Formula; Space group; System; Theory; Remark; Result; measured
Co1 Sn2 Y3; Pnma; -; r²SCAN; -; enthalpy of formation -0.7 eV per atom; -
orthorhombic Ag2SO4; Fddd; silver monovacancy (VAg); r²SCAN with HSE06 band edges; further charges may be stable; "(0/−) charge transition level above the VBM 1.12 eV; (0/−) charge transition level below the CBM 1.89 eV"; -
Na2HgSiO4; Pc; -; r²SCAN; -; cell volume per atom 14 Å^3/atom; -
Hf4 N2 Zn1; Cmcm; -; r²SCAN; -; compression modulus 192 GPa; -
Co2 Ga1 Zn1; I4/mmm; -; PET-OMat-S (machine-learned potential); -; cell volume per atom 12 Å^3/atom; -
Ge2 Ru1; C2/m; at 10 GPa; optB88-vdW; -; electronic DOS in a window of about ±0.2 eV centered on the Fermi energy 0.205 states/eV per atom; -
Au3 Yb7; P6_3mc; -; r²SCAN; -; "free-carrier plasma frequency 1.74 eV; r.m.s. Fermi speed 1.96 ×10⁵ m/s; bulk resistivity × electron mean free path 34.0 ×10⁻¹⁶ Ω m²; min. plasma freq. 1.65 eV; max. plasma freq. 1.90 eV; ρλ along the most favorable axis 28.0 ×10⁻¹⁶ Ω m²"; -
Heusler Co2MnSi; -; -; GGA-PBE; -; net magnetization 1.2 μ_B/atom; saturation moment per atom = 1.268 μB (L2_1 full Heusler, 4 K, neutron diffraction)
Be1 O2 Rb2; P2_1/c; -; r²SCAN; -; "ρ_calc 3.88 g/cm^3; E_hull (compound itself excluded from the hull) 25 meV/atom; cohesion energy 4.13 eV per atom"; -
Sr2CoAuN; P4/mmm; (110) surface, ending in half a plane of Sr over CoAuN; r²SCAN; -; electron work function 2.5 eV; -
Pt2 S6 V1; P-1; -; HSE; -; calculated energy gap 0.9 eV; -
Bi1 Cl1 Te1; P6_3mc; p-type conduction; HSE06 + spin-orbit coupling; -; "(PF/τ)_max (300 K, abs(S) ≥ 100 μV/K) 2.3 ×10¹⁰ W/(m K² s); (PF/τ)_max (600 K, abs(S) ≥ 100 μV/K) 6.4 ×10¹⁰ W/(m K² s); (PF/τ)_max (900 K, abs(S) ≥ 100 μV/K) 18 ×10¹⁰ W/(m K² s)"; -
Bi1 La1 O3; C2/m; -; WC; -; effective mass of electrons 1.75 m₀; -
cubic GaN(110) contacted by cubic YbIn(110); -; -; r²SCAN+rVV10 with HSE06 band edges; this method failed a lab check: a barrier's change between two metals on one substrate; "Schottky barrier height for electrons 0.87 eV; Schottky barrier height for holes 2.13 eV"; -
Pt6 Rh1 V1; P4/mmm; -; r²SCAN; -; "number of 3d electrons per vanadium atom in filled states 3.7; normalized first moment of the occupied V 3d projected density of states about E_F -2.30 eV; number of 4d electrons per rhodium atom in filled states 8.3; normalized first moment of the occupied Rh 4d projected density of states about E_F -2.29 eV; number of 5d electrons per platinum atom in filled states 8.9; normalized first moment of the occupied Pt 5d projected density of states about E_F -3.78 eV"; -
Al4 Ca1 O7; Pmn2_1; -; r²SCAN; signs depend on the cell's orientation; "NLO coefficient d33 -1.17 pm/V; NLO coefficient d32 0.19 pm/V; NLO coefficient d31 0.07 pm/V"; -
Cu1 Fe1 La1 Ni3; P-6m2; -; r²SCAN; -; "width of the photon-energy range with hyperbolic dispersion 0.00 eV; ⟨ε_2^inter⟩ (800–2500 nm) 42"; -
Zr6Ga2P; P-62m; -; GGA-PBEsol; -; "lowest zone-centre optic mode frequency (negative when imaginary) 108.1 cm-1; 300 K lattice-scattering resistivity in the basal plane 123.1 micro-ohm cm; ρ_c (phonon-limited, 300 K) 36.81 micro-ohm cm; λ 0.522; mean free path of electrons at 300 K 2.650 nm"; -
F6 N1 Nb1 O2; Cmmm; -; the Bethe-Salpeter equation for an X-ray absorption spectrum (on r²SCAN's bands); -; Bethe–Salpeter O 1s photoabsorption cross section at the lowest-energy peak 7.66 Mb; -
BaMgCu; P4/nmm; -; HISS; -; lowest zone-centre optic mode frequency (negative when imaginary) 42.75 cm-1; -
Mg1 Mn1 Se1 Te1; Pmm2; -; SCAN+rVV10; -; "maximum local spin moment 4.421 μB; ΔH_mix relative to MgMnTe2 (P-4m2) and MgMnSe2 (P-4m2) 16.45 meV/atom"; -
Ag1 As1 In1 O5; I4/mmm; -; r²SCAN+rVV10; -; enthalpy of formation -1.0 eV per atom; -
SrFeSbO5; C2/c; -; r²SCAN+U; -; "average Bader volume per Sr atom 16.9 Å^3; average Bader volume per Fe atom 9.8 Å^3; average Bader volume per Sb atom 8.8 Å^3; average Bader volume per O atom 14.9 Å^3"; -
Dy1 Mn3 Si1; P4/nmm; -; r²SCAN; -; cell volume per atom 17 Å^3/atom; -